blue gold (AuIn2) / optB88-vdW / average volume per atom 25.2 Å^3/atom [observed: volume 22.91 Å³/atom (diffraction)]
tetragonal Tl2ZnGeTe4 [#121] / r2SCAN+rVV10 / average volume per atom 30.4 Å^3/atom